Computed values

r2SCAN run on GdNiIn2 [Cmcm], (001) surface, ending in In over GdNi finished: vacuum work function = 4.2 eV
M05-2X run on ZnP2 (zinc diphosphide) [Pna2_1, #33] finished: theoretical E_gap = 4.2 eV [measured: ZnP2 (P41212): band gap = 2.18 eV (single crystal, 293 K)]
r²SCAN with spin–orbit coupling run on SrCa3Sn4O12 [Pm], holes finished: Seebeck coefficient at room temperature and a carrier concentration of 1e+18 cm⁻³ = 677 μV/K, Seebeck coefficient at room temperature and a carrier concentration of 1e+19 cm⁻³ = 479 μV/K, Seebeck coefficient at room temperature and a carrier concentration of 1e+20 cm⁻³ = 286 μV/K, Seebeck coefficient at room temperature and a carrier concentration of 1e+21 cm⁻³ = 122 μV/K
r2SCAN run on ThMg35B72 [P6/mmm, #191] finished: volume per atom = 10 Å³ per atom
LDA run on Nb2W, thin film exposing the (001) face, ca. 10 Å thick, outermost niobium exchanged for molybdenum finished: electronic density of states near the Fermi level (within about 0.2 eV) = 1.542 states/eV per atom
r2SCAN run on Mn2WAl [Fm-3m] (remark: metallic, and in good metals electrons carry most of the heat) finished: B/G = 1.87, longitudinal speed of sound = 5.24 km s⁻¹, transverse sound velocity = 2.93 km s⁻¹, v_m = 3.26 km s⁻¹, characteristic Debye temperature Θ = 400 K, minimum phonon thermal conductivity = 1.0 W/(m·K)
HSE06 run on CsFeIrO6 [P312, #149] finished: theoretical direct gap E_g^dir = 0.77 eV
r²SCAN+rVV10 run on K3SmHo2Te6 [C2/m, #12] finished: energy separation between the two highest valence bands = 0.00 eV